DFT results

According to GW (G₀W₀@r2SCAN), rhombohedral MnTi(BO3)2 (#148) has a computed direct band gap of 3.50 eV, a computed band-gap energy (incl. SOC) of 3.51 eV, a QP weight at the VBM of 0.69 and a Z factor at the conduction band edge of 0.67. At the HSE level, Rh2TiS4 (C2/m) shows a computed direct band gap of 0.89 eV. At the r²SCAN level, KLiSiAs2 (C2/m) shows a computed direct band gap of 0.38 eV. At the HSE level, monoclinic AgPS3 (#12) shows a computed direct band gap of 2.67 eV and a computed band-gap energy (incl. SOC) of 2.33 eV. According to HSE, triclinic C10H18BF3NO3PS (#2) has a computed direct band gap of 4.43 eV and a computed band-gap energy (incl. SOC) of 4.40 eV. According to HSE, orthorhombic Sr3AlSb3 (#64) has a computed direct band gap of 1.05 eV. Experimentally, it has a band gap of 0.7 eV. At the HSE level, orthorhombic Fr2B2S5 (#63) shows a computed direct band gap of 3.55 eV, a computed band-gap energy (incl. SOC) of 3.54 eV and a computed spin-orbit-corrected direct band-gap energy of 3.54 eV. According to HSE06+D3, tellurite (TeO2) has a computed direct band gap of 3.34 eV, a crystallographic density Dx of 5.89 g/cm³ and an energy above the convex hull of competing phases of -62 meV/atom. Experiment gives it an optical gap of 3.7 eV (optical absorption) and a density of 5.9 g/cm³ (tellurite). At the r²SCAN level, orthorhombic TlPbAs3S6 (#43) shows a computed direct band gap of 2.00 eV and a computed band-gap energy (incl. SOC) of 1.79 eV. At the HSE level, Rb2PtF4 (P4/mmm) shows a computed direct band gap of 4.12 eV, a computed band-gap energy (incl. SOC) of 3.92 eV and a computed spin-orbit-corrected direct band-gap energy of 3.99 eV. According to HSE, orthorhombic SrMg2O3 (#71) has a computed direct band gap of 5.03 eV and a computed band-gap energy (incl. SOC) of 5.03 eV. According to GW (G₀W₀@r2SCAN), alpha-cristobalite SiO2 has a computed direct band gap of 9.59 eV, a QP weight at the VBM of 0.82 and a Z factor at the conduction band edge of 0.89. In experiments on SiO2 (P42/mnm), the optical gap is 8.75 eV (single crystal, 290 K, optical absorption threshold). According to HSE, monoclinic C6H4SBr2 (#14) has a computed direct band gap of 3.42 eV and a computed band-gap energy (incl. SOC) of 3.42 eV. At the HSE level, tetragonal NaLi2NpS4 (#119) shows a computed direct band gap of 1.66 eV. According to r2SCAN+U, monoclinic Ni2ScNbO6 (#14) has a computed direct band gap of 3.31 eV. According to HSE, SrGeSe3 (P21/c) has a computed direct band gap of 1.60 eV and a computed band-gap energy (incl. SOC) of 1.29 eV. At the HSE level, monoclinic BaSn5Te6 (#12) shows a computed direct band gap of 0.75 eV, a computed band-gap energy (incl. SOC) of 0.61 eV and a computed spin-orbit-corrected direct band-gap energy of 0.61 eV. At the HSE level, orthorhombic BaLaAuSeS2 (#63) shows a computed direct band gap of 2.55 eV, a computed band-gap energy (incl. SOC) of 2.40 eV and a computed spin-orbit-corrected direct band-gap energy of 2.52 eV. At the HSE level, C16H12AgClN2O4S (P-1) shows a computed direct band gap of 3.79 eV and a computed band-gap energy (incl. SOC) of 3.75 eV. According to HSE, tetragonal CdSiP2 (#122) has a computed direct band gap of 2.01 eV and a computed band-gap energy (incl. SOC) of 2.00 eV. Measurements on CdSiP2 (I-42d) find a smallest direct gap of 2.75 eV (chalcopyrite, 300 K, A, B, C transitions unresolved, electroreflectance) and a band gap of 2.2 eV. At the HSE level, α-K2Hg3Sn2S8 shows a computed direct band gap of 2.94 eV. According to HSE, monoclinic AuNbS3 (#11) has a computed direct band gap of 0.71 eV, a computed band-gap energy (incl. SOC) of 0.52 eV and a computed spin-orbit-corrected direct band-gap energy of 0.70 eV. According to HSE, triclinic C10H14N2O5 (#1) has a computed direct band gap of 4.44 eV and a computed band-gap energy (incl. SOC) of 4.44 eV. According to r2SCAN+U, monoclinic LiTi2O4 (#10) has a computed direct band gap of 0.41 eV.